Calculated properties

Y$_4$Te$_2$SeS$_4$ (C2/m) was studied in r2SCAN with spin–orbit coupling, where its VB spin splitting equals 0.00 meV, its valence-band linear Rashba/Dresselhaus spin-splitting coefficient equals 0.00 eV Å, its spin splitting of the conduction band equals 0.00 meV and its conduction-band spin-splitting coefficient α equals 0.00 eV Å.
Within GGA-PBEsol, TiRh$_2$Al$_3$ (P4/mmm) is found to have a second-order elastic constant C$_{33}$ of 203.7 GPa, a second-order elastic constant C$_{44}$ of 122.7 GPa, a ν (Hill average) of 0.268, a v$_L$ (polycrystal) of 6.598 km/s, an isotropic aggregate V$_S$ of 3.713 km/s and a Debye characteristic temperature from elastic data of 509.6 K.
K$_2$ThCl$_6$ (Cmcm) (treated as non-magnetic) was studied in r2SCAN+rVV10, where its crystal density equals 3.53 g cm⁻³ and its cohesive energy (E$_{coh}$) equals 4.26 eV atom⁻¹.
Within r2SCAN shifted to the HSE06 gap, CaPd(PO4)2 (P-3) is found to have a refractive index perpendicular to the c axis at 589 nm of 2.24 and a n (E ∥ c, λ = 589 nm) of 2.43.
Within PET-OMat-S (machine-learned potential), Th3P4-type Ti$_3$N$_4$ is found to have a B$_0$ of 147 GPa. When it is measured, the bulk modulus is 290 GPa (X-ray P-V equation of state in a diamond anvil cell).
Within r²SCAN, Li2In2SiS6 (Cc) is found to have a formation energy of -1.04 eV atom⁻¹.
Within r2SCAN+rVV10, Tl$_2$YUSe$_4$ (P2/m) is found to have a ΔE$_{hull}$ of 12 meV atom⁻¹, a cohesive energy (E$_{coh}$) of 4.63 eV atom⁻¹, a crystal density of 7.45 g cm⁻³ and a formation energy per atom including spin-orbit coupling of -1.345 eV atom⁻¹.
NiMnTeO$_6$ (P4$_2$nm) was studied in r2SCAN+U and HSE06, where its highest polar longitudinal optical phonon frequency equals 774 cm^-1.